DFT results

Calculations on WSe₂(0001) [P6₃/mmc] with a CoSi₂(111) [Fm3̄m] overlayer with r2SCAN+rVV10 (remark: this method failed a lab check: work of separation) yield a work of separation W_sep of 0.413 J/m2.
Calculations on In₂Ge₂O₇(111) [C2/m] with a Nb₂B₃(111) [Cmcm] overlayer with r2SCAN+rVV10 (remark: this method failed a lab check: work of separation) yield a work of separation W_sep of 2.39 J/m2.
Calculations on BaPdS₂ (Cmcm) with r2SCAN+rVV10 yield an average QTAIM charge of Ba of 1.51 e, an average QTAIM charge of Pd of 0.28 e and an average QTAIM charge of S of -0.90 e.
Calculations on Ba₃Au₄Zn₇ (C2/m) with DFT-r2SCAN yield an imaginary part of the interband dielectric function at 3 eV of 8.5 and an imaginary part of the interband dielectric function at 5 eV of 4.4.
With DFT-r2SCAN, we obtain for La₄GaGe₃ (Pmm2) (remark: metallic, and in good metals electrons carry most of the heat) a bulk-to-shear modulus ratio of 1.58, a speed of sound (longitudinal) of 4.29 km s⁻¹, a transverse acoustic velocity of 2.51 km s⁻¹, a mean sound velocity vm of 2.79 km s⁻¹, a Debye temp. of 276 K and a glass limit of κ_lat of 0.57 W/(m K).
Calculations on PuSbO₅ (C2/c) with DFT-r2SCAN yield a me* (18° from a*) of 2.6 m0, an effective electron mass in the b direction of 9.0 m0 and an electron effective mass along a direction 18° from [001] of 10 m0.
With DFT-r2SCAN, we obtain for Ca2Au3In (Imm2) a lightness in the CIE L*a*b* color space of 78, a CIELAB a* (+ red, − green) of 3, a b* (CIELAB color) of 5 and a CIE 1976 a,b chroma of 6.
With r2SCAN with HSE06 band edges, we obtain for a carbon dopant on a phosphorus site in Ba₃(BO₃)P (P6₃/mmc) a zero-phonon line energy E_ZPL for capture of a hole by the defect with charge -1 of 1.40 eV, a Franck–Condon relaxation energy on hole trapping by the -1 charge state of 0.69 eV, a ⟨ħω⟩ (h⁺ capture, initial q = -1) of 24 meV, a lower bound on the HR factor for hole capture at charge -1 of 28.3, a classical barrier ΔEb for non-radiative hole capture in the -1 charge state of 0.19 eV and a peak photon energy emitted if hole capture by the -1 charge state is radiative of 0.72 eV.
Calculations on Sc₄As₃Se (Cmmm) with DFT-r2SCAN yield a product of resistivity and electron mean free path along the least favourable axis of 23.8 ×10⁻¹⁶ Ω m².
Calculations on a tungsten dopant on a tantalum site in orthorhombic bismuth tantalate with DD-RSH-CAM yield an E(0/+) - E_VBM of 3.74 eV and a donor ionization energy (0/+) of 1.48 eV.
With DFT-r2SCAN, we obtain for Ti₂InC (P6₃/mmc) (-2.25% uniaxial strain along [0001]) a lowest zone-centre optic mode frequency (negative when imaginary) of 71.93 cm⁻¹.
Calculations on Na₂NiFeF₇ (Imma) with DFT-HSE06 yield a largest unsigned sphere-projected magnetic moment among iron sites of 4.12 Bohr magnetons and a largest unsigned sphere-projected magnetic moment among nickel sites of 1.74 Bohr magnetons. Experimentally, it has an ordered moment of 4.93 μB (for Fe, 4.2 K, neutron powder diffraction) and an ordered moment of 2.2 μB (weberite, for Ni).
Calculations on Li5OsO5 (C2/m) with r2SCAN shifted to the HSE06 gap yield a long-wavelength limit of the optical refractive index n∞ of 2.18, an optical dielectric constant of 4.76, a real refractive index (589 nm) of 2.41, a double refraction at long wavelengths of 0.518, a Δn(589 nm) of 0.892 and an E_onset (direct absorption, α = 1/μm) of 2.75 eV.
Calculations on CrCo₅As (P4/mmm) with DFT-r2SCAN yield a stiffness matrix element C11 of 246 GPa, a stiffness matrix element C12 of 99.1 GPa, a stiffness matrix element C13 of 128 GPa, a stiffness matrix element C33 of 207 GPa, a stiffness matrix element C44 of 118 GPa and a stiffness matrix element C66 of 102 GPa.
Calculations on a lithium dopant on a magnesium site in SrCaMgSbAs (Cmc2₁) with DFT-HSE06 yield an acceptor ionization energy (-/0) of 0.05 eV and an E_CBM - E(-/0) of 1.51 eV.
Calculations on dolomite-type BaB₂SnO₆ with HSE06+BSE yield an electron–hole binding energy of the lowest direct excitonic state of 0.948 eV and a n at 589 nm including e–h interaction of 1.849.
Calculations on C₃H₇O₈Yb (P1̄) with r2SCAN+rVV10 yield a modulus of rigidity of 12.2 GPa, a Young's modulus of 32.1 GPa, a lateral contraction ratio ν of 0.32, a theoretical density of 3.15 g/cc, a bulk modulus B of 20.5 GPa and a universal anisotropy of 6.9.
With SevenNet-0 (machine-learned potential), we obtain for BaSr₂Ca₂O₅ (C2/m) a formation energy per atom of -2.76 eV/atom.
With PBE0, we obtain for Ca₂ScNbSi₂O₁₀ (P1̄) an optical dielectric constant of 3.39, a lowest optical phonon frequency at Γ of 100 cm⁻¹ and a frequency of the highest optical mode at the Γ point (LO–TO splitting included) of 1027 cm⁻¹.
Calculations on Ag₂CdGeS₄ (I4̄2m) (temperature: 300) with DFT-r2SCAN yield a highest principal lattice thermal conductivity (LTC) at 300 K from an r2SCAN phonon BTE calculation of 0.66 W/(m K), an isotope-pure κph at T = 300 K, averaged over directions (BTE, r2SCAN) of 0.60 W/(m K), a relative weight of four-phonon processes in the scattering of heat-conducting phonons at 300 K (r2SCAN Boltzmann transport) of 36.5 %, a mean free path above which phonons carry half of the heat at 300 K (Boltzmann transport, r²SCAN) of 5.7 nm, a lattice thermal conductivity κa at 300 K from r2SCAN BTE calculations of 0.66 W/(m K) and a κL along b at 300 K (r2SCAN, phonon BTE) of 0.66 W/(m K).
With r2SCAN+rVV10, we obtain for V₂AlC(101̄0) [P6₃/mmc] with a CuAl(112̄) [C2/m] overlayer a work of separation W_sep of 2.39 J/m2, a minimum distance across the interface d_min of 2.06 Å and a contact potential difference Φ(CuAl) − Φ(V₂AlC) of 0.0665 eV.
Calculations on YCu₂Sb₂ (Cmcm) with DFT-r2SCAN yield an yttrium 4d occupation number per atom of 2.2, a mean energy of the filled yttrium 4d states measured from the Fermi level of -2.82 eV, a copper 3d occupation number per atom of 9.8, a mean energy of the filled copper 3d states measured from the Fermi level of -3.11 eV, an antimony 5s occupation number per atom of 1.6 and a mean energy of the filled antimony 5s states measured from the Fermi level of -9.77 eV.
Calculations on LaTaSe₃ (C2/m) with DFT-r2SCAN yield a magnitude of CQ(Ta) of 1213 MHz and a Ta NQR frequency ν_NQR (highest line) of 247 MHz.
With DFT-r2SCAN, we obtain for double perovskite Sr₂CaUO₆ an effective hole mass parallel to b of 2.6 m0, a hole effective mass at 13° from [101̄] of 2.9 m0 and a hole effective mass at 22° from [101] of 4.8 m0.